DFT-r2SCAN run on MgPtAuZn (No. 119) finished: number of electrons in occupied 5d states per Pt atom = 9.4, platinum 5d band centre (filled states only, Fermi level at zero) = -3.50 eV, number of electrons in occupied 5d states per Au atom = 9.7, gold 5d band centre (filled states only, Fermi level at zero) = -5.48 eV, number of electrons in occupied 3d states per Zn atom = 10, zinc 3d band centre (filled states only, Fermi level at zero) = -7.83 eV
r2SCAN+SOC run on Cd3GeBr8 (No. 166) finished: spin splitting of the valence band = 0.00 meV, valence-band spin-splitting coefficient α = 0.00 eV Å, conduction-electron spin splitting = 0.00 meV, conduction-band spin-splitting constant α = 0.00 eV Å
DFT-r2SCAN run on BaSrMo2O8 (No. 6) finished: theoretical energy band gap = 4.33 eV; vs lab value: BaSrMo2O8 (alloy, I41/a): band gap 4.71 eV (nanostructure, UV-visible absorption)
DFT-r2SCAN run on Fe4Ge (No. 2) finished: elastic stiffness constant C44 = 69.1 GPa, elastic stiffness constant C55 = 84.7 GPa, elastic stiffness constant C66 = 105 GPa, elastic stiffness constant C14 = -0.8 GPa, elastic stiffness constant C15 = 47.4 GPa, elastic stiffness constant C16 = 15.1 GPa
DFT-r2SCAN run on Ta3Al2C (No. 213) finished: average atomic basin volume of tantalum from Bader analysis = 16.2 Å^3, average atomic basin volume of aluminum from Bader analysis = 14.1 Å^3, average atomic basin volume of carbon from Bader analysis = 11.2 Å^3
DFT-r2SCAN run on Ba2Pd5As4 (No. 69) finished: Re εr at 633 nm wavelength = -0.09, imaginary dielectric function ε2(633 nm) = 13
r2SCAN+SOC run on NiP2S6 (No. 5) finished: spin splitting of the valence band = 8 meV, conduction-electron spin splitting = 11 meV
DFT-r2SCAN run on Sr3Fe2PdO9 (No. 164) finished: magnon bandwidth = 243 meV
DFT-HSE06 run on delafossite AgInO2 finished: theoretical direct gap Eg^dir = 2.52 eV, theoretical band-gap energy (incl. SOC) = 1.61 eV; vs lab value: smallest direct gap 3.0 eV (3-layer polytype, powder, diffuse reflectance), band gap 2.0 eV
r2SCAN+rVV10 run on BiTaTe2 (No. 1) finished: theoretical band-gap energy (incl. SOC) = 0.00 eV
DFT-r2SCAN run on Ti4Nb3 (I4/mmm) finished: Fermi-level DOS projected onto Ti 3d orbitals (per eV per Ti atom) = 1.07, Fermi-level DOS projected onto Nb 4d orbitals (per eV per Nb atom) = 0.91
r2SCAN+rVV10 run on C11H15Cl6NO3 (P21) finished: hole effective mass along the b axis = 2.6 m₀, hole eff. mass (a direction) = 3.1 m₀
r2SCAN+rVV10+SOC run on Cs2Pd3S4 (110) surface (No. 69), 10.8 Å film (remark: doubtful: it includes the strain energy of another functional's geometry) finished: specific surface energy = 0.94 J m⁻²
MS-B86bl run on VTe2 (No. 186) finished: average DOS within approximately ±0.2 eV of the Fermi level = 0.626 states/eV per atom, spin polarisation of the electronic states near the Fermi level = 71.08 %, maximum local spin moment = 1.541 μB
DFT-r2SCAN run on Na3AlF7 (No. 2) finished: energy above the ground-state hull = 57 meV per atom, cohesive energy of the solid = 4.22 eV atom⁻¹, crystallographic density Dx = 2.94 g/cm3
r2SCAN, with independent particles run on LiTi4N5 (I4/m) finished: Im(ñ) of the film at 365 nm = 1.16, refractive index n of the film at 365 nm = 2.97
r2SCAN+rVV10 run on GdFe(CN)6·4H2O (Cmcm) finished: net magnetization = 0.22 T
r2SCAN+U+rVV10 run on Ca2Mn3O8 (C2/m), (31-1) surface (remark: about 3.4 eV less on a face of like energy) finished: depth of the conduction band minimum below the vacuum level in semilocal DFT = 4.41 eV, surface ionisation potential from a semi-local functional = 6.45 eV
r2SCAN+rVV10 with HSE06 band edges run on P-4m2 AlGaAs2 (001) [zincblende (100)] covered by I-42m Cu2CdGeSe4 (001) finished: band offset VBM(Cu2CdGeSe4) − VBM(AlGaAs2) = -0.77 eV, band offset CBM(Cu2CdGeSe4) − CBM(AlGaAs2) = -1.69 eV
r2SCAN+rVV10 run on FeAl (001) surface (No. 74), 16.3 Å film finished: spin polarisation of the electronic states near the Fermi level = -38.36 %, maximum local spin moment = 2.764 μB
r2SCAN+rVV10 run on CH3Br (No. 36) finished: splitting of the top two valence bands = 0.02 eV
WC run on TiVMo2O6 (No. 146) (remark: doubtful) finished: magnetization M = 0.10 μB/atom
r2SCAN with HSE06 band edges run on AlSiP (No. 156), oxygen-for-phosphorus substitution (OP), site 1b at 1/3 2/3 0.09, in the growth that favours it most finished: defect formation energy E^f for a mid-gap Fermi level = 2.22 eV
r2SCAN+rVV10 run on Ca2YAgTe4 (No. 10) finished: energy above the ground-state hull = 62 meV per atom, cohesive energy of the solid = 4.19 eV atom⁻¹, crystallographic density Dx = 5.39 g/cm3, formation enthalpy with spin-orbit coupling = -1.434 eV atom⁻¹